{"compound": "Ba3Cs2O14P4", "space_group": "P212121", "experiment": "a = 9.017, b = 9.606, c = 18.689 Å (296 K, diffraction, on the paper's own axes)", "method": "r2SCANh", "unit cell dimension a [angstrom]": 9.003, "lattice parameter b [angstrom]": 9.630, "c-axis lattice parameter [angstrom]": 18.772}
{"compound": "Y2PdAu3", "space_group": "Pmm2", "method": "DFT-r2SCAN", "calculated energy gap including spin-orbit interaction [eV]": 0.00}
{"compound": "La5B2N6", "space_group": "C2/m", "method": "DFT-r2SCAN", "remark": "metallic, and in good metals electrons carry most of the heat", "κe (Wiedemann–Franz, 300 K) [W m⁻¹ K⁻¹]": 13, "bulk modulus divided by modulus of rigidity": 1.87, "longitudinal speed of sound [km s⁻¹]": 5.94, "shear-wave speed cs [km s⁻¹]": 3.32, "average sound velocity [km s⁻¹]": 3.69, "Debye temperature [K]": 440, "amorphous limit of the lattice thermal conductivity [W m⁻¹ K⁻¹]": 1.1}
{"compound": "(101)-oriented RbF·H2O surface", "space_group": "Pnma", "system": "RbO2-terminated, with 2 H beneath, from the bulk band edges", "method": "DFT-r2SCAN", "valence band maximum below the vacuum level [eV]": 6.91}